{"formula": "YTh2Se4", "sg": "C2/m", "xc": "r2SCAN+rVV10", "volume [Å³/atom]": 28.0}
{"formula": "Y2SiCl2", "sg": "P-3m1", "xc": "r2SCAN+rVV10", "net magnetic moment [μB/atom]": 0.00}
{"formula": "Cs2InSe2Te2", "sg": "#115", "xc": "r2SCAN+rVV10", "width of the clear window above the lowest plasmon [eV]": 0.86, "width of the hyperbolic range of photon energy [eV]": 2.07, "chroma C*": 51, "lightness L*": 70, "redness a*": 1, "yellowness b*": 51}
{"formula": "InSnSeCl", "sg": "Pmn21", "xc": "vdW-DF3-opt2", "volume [Å³/atom]": 27.7}
{"formula": "Zr2Co2AsSb", "sg": "R3m", "xc": "PBEsol", "remark": "doubtful", "hole mass (harmonic mean over directions) [m_e]": 1.012}
{"formula": "CeGdRu6C2", "sg": "Fm-3m", "xc": "r2SCAN", "density [g/cm³]": 10.77, "cohesive energy [eV/atom]": 6.33, "states at Fermi level [per eV per atom]": 0.37}
{"formula": "Hf3O8Zr", "sg": "#38", "case": "neutral missing Hf atom (v_Hf) (site 1 of 2), calculated in a cell of 24 atoms", "xc": "PBE", "calculated widest gap near the Fermi level [eV]": 3.535, "calculated gap between filled and empty levels [eV]": 0.000}
{"formula": "BeNa2S4Sn", "sg": "#121", "xc": "HSE06", "calculated least direct gap [eV]": 3.47}
{"formula": "Be2CaN2", "sg": "#140", "xc": "PBEsol", "lowest optical phonon at the zone centre (negative if imaginary) [cm⁻¹]": 136.4, "mean lattice thermal conductivity at 300 K [W/(m K)]": 13.18, "lattice thermal conductivity across the c axis at 300 K [W/(m K)]": 16.44, "lattice thermal conductivity along the c axis at 300 K [W/(m K)]": 6.643, "mean lattice thermal conductivity at 300 K with a single isotope of each element [W/(m K)]": 13.37}
{"formula": "Be3N4W", "sg": "#215", "xc": "r2SCAN", "density [g/cm³]": 6.20, "energy above competing phases [meV/atom]": 21, "cohesive energy [eV/atom]": 5.77}
{"formula": "L12 scandium trialuminide", "xc": "r2SCAN", "phonon-limited resistivity at 300 K [μΩ cm]": 6.3}
{"formula": "2H-aluminum phosphide", "xc": "PET-OMAD-S (machine-learned potential)", "formation energy [eV/atom]": -0.56, "measured": "AlP (cubic, F-43m): formation enthalpy = -164.4 kJ/mol, or -0.8519 eV/atom (298 K)"}
{"formula": "LiO4ScTi", "sg": "#63", "xc": "r2SCAN", "volume [Å³/atom]": 11.5}
{"formula": "copper(I) sulfide", "sg": "#129", "xc": "r2SCAN+rVV10", "net magnetic moment [μB/atom]": 0.00}
{"formula": "beryllium oxide", "sg": "#216", "xc": "GW (G0W0 from PBE)", "calculated band gap [eV]": 9.46, "measured": "BeO (wurtzite, P63mc): band gap = 10.6 eV"}
{"formula": "CeTh", "sg": "#129", "case": "non-spin-polarized", "xc": "r2SCAN", "density [g/cm³]": 10.58, "cohesive energy [eV/atom]": 4.93, "states at Fermi level [per eV per atom]": 1.786}
{"formula": "KSb4F13", "sg": "I4/m", "xc": "r2SCAN+D3", "calculated band gap [eV]": 5.19}
{"formula": "AgBiI2Te", "sg": "#156", "xc": "vdW-DF3-opt2", "formation energy [eV/atom]": -0.26}
{"formula": "cubic barium zirconate", "sg": "#221", "xc": "PBEsol", "remark": "doubtful", "static dielectric constant": 58.2, "measured": "static permittivity = 40 (perovskite, ceramic)"}
{"formula": "F2FeO2Sn", "sg": "#65", "xc": "r2SCAN+U", "largest atomic moment [μB]": 3.40, "magnetisation [T]": 0.00, "lead of parallel spins over the best other order [meV per magnetic atom]": -9}
{"formula": "KSeO3", "sg": "P321", "xc": "r2SCAN", "volume [Å³/atom]": 19.9}
{"formula": "double perovskite Ba2MnMoO6", "xc": "r2SCAN+U+rVV10", "net magnetic moment [μB/atom]": 0.00}
{"formula": "O4OsZn", "sg": "#13", "xc": "PBEsol", "volume [Å³/atom]": 10.8}
{"formula": "B5CeW4", "sg": "#63", "xc": "PBE", "formation energy [eV/atom]": -0.38}